DFT results

PdAu2Sn4 (No. 166), [0001] axis strained by +3%, remaining dimensions unchanged
functional: r2SCAN meta-GGA
remark: without LO-TO splitting
top optical phonon: 151 cm-1

Cd5STe4 (R3m), -1.6% uniaxial strain along [1-100]
functional: Stillinger-Weber (force field)
remark: without LO-TO splitting
top optical phonon: 335 cm-1

rhombohedral BaBiO3, -0.8% [0001] uniaxial strain
functional: PET-OMat-S (machine-learned potential)
remark: without LO-TO splitting
top optical phonon: 465 cm-1
experimental value: unstrained BaBiO3 (monoclinic distorted perovskite, C2/m): highest zone-centre phonon = 570 cm⁻¹ (Raman scattering)

Y4MgAg (No. 123)
functional: DFT (PBEsol)
remark: without LO-TO splitting
top optical phonon: 219 cm-1